crystal, symmetry, lab value, theory, remark, result
cubic Rh(100) on a hexagonal ZnO(112̄0) substrate, -, -, r2SCAN+rVV10, this method failed a lab check: work of separation, work of separation 2.00 J/m²
Fe₂RhAu, P4/mmm, -, r²SCAN, -, resistivity times mean free path along worst axis 9.35 ×10⁻¹⁶ Ω m²; spin polarisation of current 36 %
orthorhombic PrFeO₃, -, "smallest direct gap 2.08 eV (powder, diffuse reflectance)", HSE06, 4f levels left out, computed least direct gap 3.65 eV
NiPd₂Se₄, C2/m, -, r²SCAN, -, "electrons per atom (filled shells, Ni 3d) 8.8; band centre from the Fermi level (filled shells, Ni 3d) -2.03 eV; electrons per atom (filled shells, Pd 4d) 8.9; band centre from the Fermi level (filled shells, Pd 4d) -3.57 eV; electrons per atom (filled shells, Se 4p) 4.3; band centre from the Fermi level (filled shells, Se 4p) -3.98 eV"
Bi₂CdPtO₆, R3, -, r²SCAN, -, "electrons per atom (filled shells, Bi 6s) 1.8; band centre from the valence band top (filled shells, Bi 6s) -9.16 eV; electrons per atom (filled shells, Bi 6p) 1.4; band centre from the valence band top (filled shells, Bi 6p) -4.10 eV; electrons per atom (filled shells, Cd 4d) 9.9; band centre from the valence band top (filled shells, Cd 4d) -7.56 eV"
Pt3Ag2, R-3m, -, r²SCAN, -, "electrons per atom (filled shells, Pt 5d) 9.0; band centre from the Fermi level (filled shells, Pt 5d) -2.88 eV; electrons per atom (filled shells, Ag 4d) 9.8; band centre from the Fermi level (filled shells, Ag 4d) -4.42 eV"
La₄AsP₂O, Cmcm, -, r2SCAN+rVV10, -, "electrons per atom (filled shells, La 5d) 1.8; band centre from the Fermi level (filled shells, La 5d) -3.06 eV; electrons per atom (filled shells, La 4f) 0.2; band centre from the Fermi level (filled shells, La 4f) -2.53 eV; electrons per atom (filled shells, As 4s) 1.6; band centre from the Fermi level (filled shells, As 4s) -10.27 eV"
MnIn₂GaO₆, P1, -, r2SCAN+U, without LO-TO splitting, top optical phonon 656 cm⁻¹